First-principles data

Q: What does PBE give for AgBaHoTe3 (Cmcm, No. 63)?
A: The volumetric mass density is 6.71 g cm⁻³ and the formation energy with respect to competing phases is -25 meV atom⁻¹.

Q: What does r²SCAN+rVV10 give for Hg3Se2Cl2 (I213, No. 199)?
A: The electron band mass is 0.32 m_0.

Q: What does PBEsol+DMFT at 600 K, paramagnetic give for PdRhO4 (P2/m) (double counting: following, kelvin: 600)?
A: The PM-state E_gap (DMFT) is 0.0 eV, the DFT+DMFT mass enhancement factor is 1.7, the coefficient of the T-linear electronic heat capacity per formula unit in DMFT is 15.2 mJ/(mol K²), the largest dynamically screened local magnetic moment along a single axis in the paramagnetic phase (DMFT) is 0.5 μB and the largest equal-time local moment along one axis in DMFT is 1.39 μB.

Task: estimate the the learned potential PET-OMATPES, at its own relaxed structure and not DFT's result for AgNiPt2O6 (Immm, No. 71).
Answer: V0 (MLIP-relaxed structure) 11.22 Å³/atom, formation energy ΔEf with structures relaxed and evaluated by a machine-learned interatomic potential -0.612 eV atom⁻¹ and machine-learned force field energy above the hull of competing phases at MLFF-optimised geometries 51 meV atom⁻¹

Q: What does rev-vdW-DF2 give for a 2D form of PbSe (Cmcm, No. 63) (1-layer-thick film)?
A: The cleavage energy Ecl is 0.43 J m-2.

Q: What does r2SCAN give for InZrTe2 (P-6m2, No. 187)?
A: The volumetric mass density is 6.51 g cm⁻³, the atomisation energy per atom is 3.87 eV atom⁻¹ and the D(EF) is 0.299 per eV per atom.

Q: What does r2SCAN give for NaLuF4 (P3, No. 143)?
A: The volumetric mass density is 6.56 g cm⁻³, the formation energy with respect to competing phases is -41 meV atom⁻¹ and the atomisation energy per atom is 5.44 eV atom⁻¹.

Task: estimate the r2SCAN result for HfSb2 (I4/mcm).
Answer: net magnetic moment μ 0.00 μB/atom

Q: What does r²SCAN+U give for CoVO3 (Cc)?
A: The volumetric mass density is 5.27 g cm⁻³ and the formation energy with respect to competing phases is 57 meV atom⁻¹.

Task: estimate the r2SCAN result for ordered Zr0.5Ti1.5Sb (P4/mmm, No. 123).
Answer: max. atomic moment 0.59 μB, saturation magnetization 0.00 T, abs((N_↑ − N_↓)/(N_↑ + N_↓)) at EF 0.0 % and energy gain of the FM state over the most stable alternative spin configuration -7 meV per magnetic atom

Q: What does LDA give for BGaP2 (P-4m2, No. 115) (remark: doubtful: the gap is so narrow that the bands may be inverted)?
A: The hole effective mass (harmonic mean over directions) is 0.238 m_0.

Task: estimate the r2SCAN result for Ba2ScInO5 (P4/nmm, No. 129).
Answer: volumetric mass density 5.92 g cm⁻³, formation energy with respect to competing phases 32 meV atom⁻¹ and atomisation energy per atom 5.60 eV atom⁻¹

Task: estimate the PBE result for Ti Σ7(21-30) with two Re.
Answer: GB energy -0.391 J m-2, W_sep 3.76 J m-2 and segregation energy E_seg -1.15 eV per solute

Q: What does r2SCAN give for LiSbTe2 (P-3m1, No. 164) (under uniaxial strain of -2% in the [0001] direction)?
A: The computed energy gap is 0.78 eV.

Task: estimate the r2SCAN result for RbAu4Pb (F-43m, No. 216).
Answer: net magnetic moment μ 0.00 μB/atom

Q: What does r2SCAN give for a 2D form of HfSTe (2L, parallel, top-layer S over bottom-layer Te)?
A: The electron affinity (EA) is 5.25 eV.

Q: What does r²SCAN+rVV10 give for K3Ir4Sn4 (I-43m)?
A: The mean atomic volume is 24.2 Å³/atom.

Task: estimate the SevenNet-l3i5 (machine-learned potential) result for a (110) slab of MoCrAl (I4mm, No. 107) (4.3-Å-thick slab).
Answer: γ_surf 1.94 J m-2

Task: estimate the PBE+D3(BJ) result for the neutral V_W defect (next to 5 S and 1 Se) in NbW3S5Se3 (Cm, No. 8) (24-atom cell, μi = μi(pure element)).
Answer: formation energy 5.67 eV

Q: What does r2SCAN give for K2MoO4 (Pna21, No. 33)?
A: The stabilization energy due to electron self-trapping is 1.10 eV, the separation between the self-trapped electron level and the bottom of the conduction band is 2.39 eV and the Mo-centered electron polaron level depth is 2.39 eV.

Q: What does PBEsol give for 8H-SiC (initial symmetry P63mc, configuration 2)?
A: The energy relative to the P63mc (form 1) phase is 0.32 meV atom⁻¹.

Q: What does PBE give for rock-salt TiC (Fm-3m)?
A: The mean atomic volume is 10.2 Å³/atom.
Experimentally, it has a volume of 10.13 Å³/atom (diffraction).

Task: estimate the SCAN result for the Ge_P defect in In3PAs2 (Pmm2, No. 25) (substituted fraction x = 1/4) (remark: doubtful: it includes the strain energy of another functional's geometry).
Answer: substitutional energy 1.34 eV

Q: What does r²SCAN+rVV10 give for RbCaSb (P63/mmc, No. 194)?
A: The net magnetic moment μ is 0.00 μB/atom.